{"formula": "Fr2NbI2Br4", "sg": "I4/mmm, No. 139", "xc": "r²SCAN+rVV10", "principal component of the electric field gradient at the francium site [×10²¹ V/m²]": -5.31, "(Vxx − Vyy)/Vzz at the Fr site": 0.82, "principal component of the electric field gradient at the niobium site [×10²¹ V/m²]": 10.4, "(Vxx − Vyy)/Vzz at the Nb site": 0.23, "Nb quadrupolar coupling magnitude [MHz]": 80.8, "highest Nb NQR frequency [MHz]": 13.4}
{"formula": "Ag2GaAl2", "sg": "R-3m, No. 166", "xc": "DFT (r2SCAN)", "principal component of the electric field gradient at the silver site [×10²¹ V/m²]": -1.12, "(Vxx − Vyy)/Vzz at the Ag site": 0.00, "principal component of the electric field gradient at the gallium site [×10²¹ V/m²]": -6.62, "(Vxx − Vyy)/Vzz at the Ga site": 0.00, "Ga quadrupolar coupling magnitude [MHz]": 27.4, "highest Ga NQR frequency [MHz]": 13.7}
{"formula": "Na2CeMgSe4", "sg": "P2/m, No. 10", "xc": "r²SCAN+rVV10", "principal component of the electric field gradient at the cerium site [×10²¹ V/m²]": -5.59, "(Vxx − Vyy)/Vzz at the Ce site": 0.79, "principal component of the electric field gradient at the magnesium site [×10²¹ V/m²]": -0.24, "(Vxx − Vyy)/Vzz at the Mg site": 0.72, "Mg quadrupolar coupling magnitude [MHz]": 1.14, "highest Mg NQR frequency [MHz]": 0.317}
{"formula": "Sn3Bi2", "sg": "Immm", "xc": "r²SCAN+rVV10", "principal component of the electric field gradient at the bismuth site [×10²¹ V/m²]": -26.9, "(Vxx − Vyy)/Vzz at the Bi site": 0.77, "Bi quadrupolar coupling magnitude [MHz]": 275, "highest Bi NQR frequency [MHz]": 43.5}
{"formula": "CrFeAl", "sg": "I4mm", "xc": "DFT (r2SCAN)", "principal component of the electric field gradient at the chromium site [×10²¹ V/m²]": -2.11, "(Vxx − Vyy)/Vzz at the Cr site": 0.60, "Cr quadrupolar coupling magnitude [MHz]": 7.65, "highest Cr NQR frequency [MHz]": 4.05, "principal component of the electric field gradient at the iron site [×10²¹ V/m²]": -3.58, "(Vxx − Vyy)/Vzz at the Fe site": 0.45}
{"formula": "Sc6As3Se2S", "sg": "C2/m, No. 12", "xc": "DFT (r2SCAN)", "principal component of the electric field gradient at the selenium site [×10²¹ V/m²]": 0.83, "(Vxx − Vyy)/Vzz at the Se site": 0.97, "principal component of the electric field gradient at the sulfur site [×10²¹ V/m²]": 0.54, "(Vxx − Vyy)/Vzz at the S site": 0.53, "S quadrupolar coupling magnitude [MHz]": 0.904, "highest S NQR frequency [MHz]": 0.473}
{"formula": "PrBi2O4I", "sg": "P4/mmm", "xc": "DFT (r2SCAN)", "principal component of the electric field gradient at the bismuth site [×10²¹ V/m²]": -17.0, "(Vxx − Vyy)/Vzz at the Bi site": 0.00, "Bi quadrupolar coupling magnitude [MHz]": 174, "highest Bi NQR frequency [MHz]": 29.0, "principal component of the electric field gradient at the oxygen site [×10²¹ V/m²]": 7.68, "(Vxx − Vyy)/Vzz at the O site": 0.81}
{"formula": "Rb3AgHg2F9", "sg": "P-3m1, No. 164", "xc": "DFT (r2SCAN)", "principal component of the electric field gradient at the silver site [×10²¹ V/m²]": 0.23, "(Vxx − Vyy)/Vzz at the Ag site": 0.00}
{"formula": "Ba3Sr2Mg3", "sg": "Immm, No. 71", "xc": "DFT (r2SCAN)", "principal component of the electric field gradient at the strontium site [×10²¹ V/m²]": 2.97, "Sr quadrupolar coupling magnitude [MHz]": 21.9, "highest Sr NQR frequency [MHz]": 3.63}
{"formula": "Y4Sb2Te", "sg": "I-42d, No. 122", "xc": "r²SCAN+rVV10", "principal component of the electric field gradient at the yttrium site [×10²¹ V/m²]": -1.73, "(Vxx − Vyy)/Vzz at the Y site": 0.05, "principal component of the electric field gradient at the antimony site [×10²¹ V/m²]": 7.62, "(Vxx − Vyy)/Vzz at the Sb site": 0.26, "Sb quadrupolar coupling magnitude [MHz]": 100, "highest Sb NQR frequency [MHz]": 29.6}
{"formula": "BaRhO3", "sg": "P63/mmc, No. 194", "xc": "DFT (r2SCAN)", "principal component of the electric field gradient at the barium site [×10²¹ V/m²]": 9.14, "(Vxx − Vyy)/Vzz at the Ba site": 0.00, "Ba quadrupolar coupling magnitude [MHz]": 52.2, "highest Ba NQR frequency [MHz]": 26.1, "principal component of the electric field gradient at the rhodium site [×10²¹ V/m²]": 12.6, "(Vxx − Vyy)/Vzz at the Rh site": 0.00}
{"formula": "ZrTi2Ni2Pd2As4", "sg": "Pm, No. 6", "xc": "DFT (r2SCAN)", "principal component of the electric field gradient at the zirconium site [×10²¹ V/m²]": -1.74, "(Vxx − Vyy)/Vzz at the Zr site": 0.43, "Zr quadrupolar coupling magnitude [MHz]": 7.42, "highest Zr NQR frequency [MHz]": 2.15}
{"formula": "InBr", "sg": "Cmcm, No. 63", "measured": "field gradient asymmetry = 0.58 (for In, give or take 0.08, at room temperature, by solid-state NMR, on a powder), quadrupole coupling = 67 MHz (for In, for ¹¹⁵In, at room temperature, by solid-state NMR, on a powder)", "xc": "r²SCAN+rVV10", "principal component of the electric field gradient at the indium site [×10²¹ V/m²]": -5.10, "(Vxx − Vyy)/Vzz at the In site": 0.66, "In quadrupolar coupling magnitude [MHz]": 95.2, "highest In NQR frequency [MHz]": 15.3, "principal component of the electric field gradient at the bromine site [×10²¹ V/m²]": 0.77, "(Vxx − Vyy)/Vzz at the Br site": 0.25}
{"formula": "FeTh2Se5", "sg": "C2/c, No. 15", "xc": "DFT (r2SCAN)", "principal component of the electric field gradient at the iron site [×10²¹ V/m²]": -12.4, "(Vxx − Vyy)/Vzz at the Fe site": 0.99, "principal component of the electric field gradient at the thorium site [×10²¹ V/m²]": -14.4, "(Vxx − Vyy)/Vzz at the Th site": 0.77, "Th quadrupolar coupling magnitude [MHz]": 1083, "highest Th NQR frequency [MHz]": 297}
{"formula": "ZrGeTe3Se", "sg": "Cmc21, No. 36", "xc": "r²SCAN+rVV10", "principal component of the electric field gradient at the zirconium site [×10²¹ V/m²]": -3.72, "(Vxx − Vyy)/Vzz at the Zr site": 0.27, "Zr quadrupolar coupling magnitude [MHz]": 15.8, "highest Zr NQR frequency [MHz]": 4.68, "principal component of the electric field gradient at the germanium site [×10²¹ V/m²]": -11.4, "(Vxx − Vyy)/Vzz at the Ge site": 0.17}
{"formula": "HfPdPt", "sg": "P-3m1, No. 164", "xc": "DFT (r2SCAN)", "principal component of the electric field gradient at the hafnium site [×10²¹ V/m²]": 17.3, "(Vxx − Vyy)/Vzz at the Hf site": 0.00, "Hf quadrupolar coupling magnitude [MHz]": 1411, "highest Hf NQR frequency [MHz]": 302}